Calculated properties

monoclinic Li3TaO4 in P2/c / HSE06 / BTE-calculated a-axis lattice thermal conductivity κL at T = 300 K at the HSE06 level 2.04 W m⁻¹ K⁻¹ / κ_lat along the b axis at 300 K from the phonon Boltzmann equation in HSE06 2.35 W m⁻¹ K⁻¹ / lattice thermal conductivity along the c axis at 300 K (BTE, HSE06) 3.02 W m⁻¹ K⁻¹ / phonon mean-free-path at a normalised accumulated thermal conductivity of 0.5 at 300 K (Peierls–Boltzmann equation, HSE06) 25.1 nm / HSE06-BTE average κ_lat at 300 K with no isotope scattering 2.50 W m⁻¹ K⁻¹ / four-phonon contribution to the total scattering rate of heat-carrying phonons at 300 K (HSE06) 10 %
rocksalt SrO / HSE06 / BTE-calculated a-axis lattice thermal conductivity κL at T = 300 K at the HSE06 level 11.68 W m⁻¹ K⁻¹ / κ_lat along the b axis at 300 K from the phonon Boltzmann equation in HSE06 11.68 W m⁻¹ K⁻¹ / lattice thermal conductivity along the c axis at 300 K (BTE, HSE06) 11.68 W m⁻¹ K⁻¹ / phonon mean-free-path at a normalised accumulated thermal conductivity of 0.5 at 300 K (Peierls–Boltzmann equation, HSE06) 70.4 nm / HSE06-BTE average κ_lat at 300 K with no isotope scattering 11.72 W m⁻¹ K⁻¹ / 4ph share of the total scattering rate of heat-carrying phonons at 300 K (HSE06 phonon BTE) 12.2 % [experimental value: thermal conductivity 10 W/(m K) (300 K), thermal conductivity 11 W/(m K) (rocksalt, 270 K)]